Barium (Ba)
Electron affinity: 0.14 eV

Astatine (At)
Electron affinity: 2.42 eV

Selenium (Se)
Electron affinity: 2.02 eV

Antimony (Sb)
Electron affinity: 1.05 eV

Nickel (Ni)
Electron affinity: 1.16 eV

Sodium (Na)
Electron affinity: 0.55 eV